{"compound": "YTiGe", "space_group": "P4/nmm", "method": "a learned potential, quasi-harmonic to first order, on a structure that the potential relaxed and DFT didn't", "average linear thermal expansion coefficient at 300 K (machine-learning potential) [ppm/°C]": 8.4, "average linear CTE (300–1000 K, MLIP) [ppm/°C]": 8.8, "mean Grüneisen constant at 300 K using a machine-learned force field": 1.28, "MLIP-predicted isochoric thermal pressure coefficient at 300 K [MPa/K]": 2.40, "lattice thermal expansion coefficient (1/a)(da/dT) at 300 K with an ML potential [ppm/°C]": 9.0, "linear thermal expansivity parallel to b at T = 300 K (machine-learned force field) [ppm/°C]": 9.0}
{"compound": "Ba4Se3S5", "space_group": "P1", "method": "DFT (LDA)", "longitudinal acoustic velocity (polycrystalline average) [km/s]": 3.620, "transverse wave speed c_T in a polycrystalline solid [km/s]": 1.678, "Debye temperature Θ_D from the average sound velocity [K]": 183.9}
{"compound": "Ti3AlN", "space_group": "Pm-3m", "method": "DFT (r2SCAN)", "mean atomic volume [A^3/atom]": 13.9}
{"compound": "BaTiTe3", "space_group": "Cmc21", "method": "DFT (r2SCAN)", "total magnetic moment per atom [μ_B/atom]": 0.00}
{"compound": "ScTiPt2", "space_group": "Fm-3m", "method": "r2SCAN, from the optical spectrum", "intraband plasma frequency [eV]": 5.84}
{"compound": "BaCdGe", "space_group": "P-6m2", "method": "PBEsol with the coupling to phonons", "linear specific heat coefficient [mJ/(mol K²)]": 5.28}
{"compound": "TiNiAl", "space_group": "Amm2", "method": "DFT (PBE)", "calculated E_gap [eV]": 0.00}
{"compound": "calcium peroxide", "space_group": "C2/c", "method": "DFT (r2SCAN)", "total magnetic moment per atom [μ_B/atom]": 0.00}
{"compound": "6H-silicon carbide", "space_group": "P63mc", "system": "-1.5% uniaxial strain along [0001]", "method": "DFT (PBEsol)", "mean atomic volume [A^3/atom]": 10.2, "expt.": "unstrained SiC (6-layer polytype, P63mc): volume = 10.36 Å³/atom (diffraction)"}
{"compound": "strontium titanate", "space_group": "R-3c", "method": "hybrid DFT (HSE06)", "calculated minimum direct band gap [eV]": 3.40, "D_calc [g/cm³]": 5.16, "signed distance to the hull of all other phases (positive above) [meV atom⁻¹]": -35, "expt.": "SrTiO3 (Pm-3m): density = 5.13 g/cm³ (specific gravity); SrTiO3 (cubic perovskite, Pm-3m): smallest direct gap = 3.77 eV (single crystal, 300 K, spectroscopic ellipsometry)"}
{"compound": "strontium aluminum niobate", "space_group": "Fm-3m", "method": "DFT (r2SCAN)", "total magnetic moment per atom [μ_B/atom]": 0.00}
{"compound": "BaSrPt2C6", "space_group": "P6mm", "method": "DFT (r2SCAN)", "r2SCAN resistivity of a square wire of width 8 nm at 300 K [μΩ·cm]": 15.3}